{"compound": "Ag₂HgGeSe₄", "space_group": "I-42m, tetragonal", "method": "PET-OMAD-S (machine-learned potential)", "volume [Å³ per atom]": 25.8}
{"compound": "Mg₃TeSe₂", "space_group": "Cc, monoclinic", "system": "nitrogen incorporated on the tellurium sublattice, defect formation energy minimized over growth conditions", "method": "r²SCAN+rVV10 with HSE06 band edges", "remark": "further charges may be stable", "formation energy with Fermi level at valence band top (charge 0) [eV]": 2.52, "formation energy with Fermi level at valence band top (charge -1) [eV]": 3.27}
{"compound": "BiB2O4(OH)", "space_group": "P31", "method": "DFT (r2SCAN)", "energy above hull [meV/atom]": 5, "cohesive energy [eV/atom]": 5.47, "density [g/cm³]": 6.00, "formation energy with spin-orbit coupling [eV/atom]": -1.948}
{"compound": "TaNiAs₂", "space_group": "Pnma, orthorhombic", "method": "DFT (r2SCAN)", "nearest neighbours (Ni–As) [Å]": 2.37, "nearest neighbours (Ta–As) [Å]": 2.61}
{"compound": "Al₃InSi₂O₁₀", "space_group": "Pnn2, orthorhombic", "method": "r²SCAN+rVV10", "formation energy [eV per atom]": -2.97}
{"compound": "Ti₄Cr₂C₃N₃", "space_group": "P3m1, trigonal", "system": "neutral chromium on the titanium site (site 4 of 4), 48-atom supercell", "method": "DFT (r2SCAN)", "mean outward shift of the defect site's first shell of neighbours [Å]": -0.026, "largest shift of a host atom [Å]": 0.037}
{"compound": "Ag2SiO3", "space_group": "P212121", "system": "holes", "method": "r²SCAN + SOC", "remark": "The undoped crystal's own electrons and holes change the coefficient by 10 μV/K or more up to 10¹⁹ per cm³ at 900 K, and the second set's often at heavier doping and lower temperature too. Those values, of which some even have their sign reversed, hang on the gap, and on giving electrons and holes the same relaxation time. r2SCAN usually makes a gap too narrow. HSE06 gives these bands a gap of 2.00 eV", "Seebeck coefficient at 300 K (doping 1e+18 per cm³) [μV/K]": 637, "Seebeck coefficient at 300 K (doping 1e+19 per cm³) [μV/K]": 439, "Seebeck coefficient at 300 K (doping 1e+20 per cm³) [μV/K]": 244, "Seebeck coefficient at 300 K (doping 1e+21 per cm³) [μV/K]": 74}
{"compound": "C₈H₂₄Ge₄MnN₂S₁₀", "space_group": "I-4, tetragonal", "method": "r²SCAN+rVV10", "elastic constant (C11) [GPa]": 30.8, "elastic constant (C12) [GPa]": 8.4, "elastic constant (C13) [GPa]": 15.0, "elastic constant (C33) [GPa]": 24.1, "elastic constant (C44) [GPa]": 12.7, "elastic constant (C66) [GPa]": 8.1}
{"compound": "CaZnGa", "space_group": "P6₃/mmc, hexagonal", "method": "DFT (r2SCAN)", "states at the Fermi level per eV per atom of its element (Ca 3d)": 0.43, "states at the Fermi level per eV per atom of its element (Zn 3d)": 0.010, "states at the Fermi level per eV per atom of its element (Ga 4s)": 0.019, "states at the Fermi level per eV per atom of its element (Ga 4p)": 0.52}
{"compound": "BaYAuS₃", "space_group": "Cmcm, orthorhombic", "method": "DFT (r2SCAN)", "electrons per atom (filled shells, Ba 5p)": 6.0, "band centre from the valence band top (filled shells, Ba 5p) [eV]": -12.76, "electrons per atom (filled shells, Y 4d)": 1.8, "electrons per atom (filled shells, Au 5d)": 9.6, "band centre from the valence band top (filled shells, Au 5d) [eV]": -3.70, "electrons per atom (filled shells, S 3p)": 5.0}
{"compound": "Al₀.₇₅In₀.₂₅As/InP interface, pseudomorphic on InP(110)", "method": "HSE06 + SOC", "electron barrier from the first layer into the second [eV]": -0.471, "hole barrier from the first layer into the second [eV]": 0.143, "calculated first layer's gap [eV]": 1.713, "calculated second layer's gap [eV]": 1.384}
{"compound": "Ba₃Nb₂O₂(PO₄)₄", "space_group": "P-1, triclinic", "method": "hybrid DFT (HSE06)", "electronic permittivity": 2.87, "refractive index": 1.70, "birefringence": 0.033, "reflectance below the gap": 0.067, "electronic polarisability [Å³ per formula unit]": 37.7}
{"compound": "RuSi", "space_group": "Pmmn, orthorhombic", "method": "PBEsol+DMFT", "calculated band gap [eV]": 0.00, "observed": "RuSi (P213): band gap = 0.26 eV (electrical transport)"}
{"compound": "Y2Au6In", "space_group": "C2/m", "method": "DFT (r2SCAN)", "electrons per atom (filled shells, Y 4d)": 2.2, "band centre from the Fermi level (filled shells, Y 4d) [eV]": -3.00, "electrons per atom (filled shells, Au 5d)": 9.6, "band centre from the Fermi level (filled shells, Au 5d) [eV]": -4.64, "electrons per atom (filled shells, In 5s)": 1.3, "band centre from the Fermi level (filled shells, In 5s) [eV]": -5.72}
{"compound": "Mg4AgGa", "space_group": "C2/m", "method": "DFT (r2SCAN)", "shear modulus [GPa]": 19.8, "Young's modulus [GPa]": 52.6, "Poisson ratio": 0.33, "density [g/cm³]": 3.84, "hydrostatic bulk modulus [GPa]": 50.7, "universal anisotropy index": 5.6}
{"compound": "Sn5SbTe4", "space_group": "R-3m", "method": "r²SCAN+rVV10", "formation energy [eV per atom]": -0.21}
{"compound": "BeZnGe₂P₂As₂", "space_group": "P1, triclinic", "method": "DFT (LDA)", "volume [Å³ per atom]": 19.2}
{"compound": "Cr₂CoNi₃", "space_group": "P2/c, monoclinic", "method": "DFT (r2SCAN)", "mean Bader charge (Cr) [e]": 0.69, "mean Bader charge (Co) [e]": -0.16, "mean Bader charge (Ni) [e]": -0.41}
{"compound": "WMoTe3Se", "space_group": "P3m1", "system": "at 300 K", "method": "r²SCAN+rVV10", "lattice thermal conductivity (a) [W/(m K)]": 31, "lattice thermal conductivity (b) [W/(m K)]": 31, "lattice thermal conductivity (c) [W/(m K)]": 1.1}
{"compound": "KNa₃InGa₃BiSb₁₅", "space_group": "Pm, monoclinic", "system": "(100) slab", "method": "r²SCAN+rVV10", "remark": "may be polar", "surface energy [J/m²]": 0.55}
{"compound": "non-crystalline Ge₁₀Te₅₈Se₃₂", "method": "r²SCAN with HSE06's shift", "remark": "a learned potential made the glass", "refractive index at 1550 nm": 4.099}
{"compound": "ScMn2Ni9", "space_group": "P4/mmm", "method": "DFT (r2SCAN)", "formation energy [eV per atom]": -0.24}
{"compound": "CaMnSi₂O₆", "space_group": "R-3, rhombohedral", "system": "-2% [11-20] uniaxial strain", "method": "DFT-PBEsol", "volume [Å³ per atom]": 12.4, "observed": "unstrained CaMnSi2O6 (C2/c): volume = 11.65 Å³/atom (diffraction)"}
{"compound": "Zn₂AlBiO₆", "space_group": "R3, rhombohedral", "method": "DFT-PBEsol", "volume [Å³ per atom]": 10.8}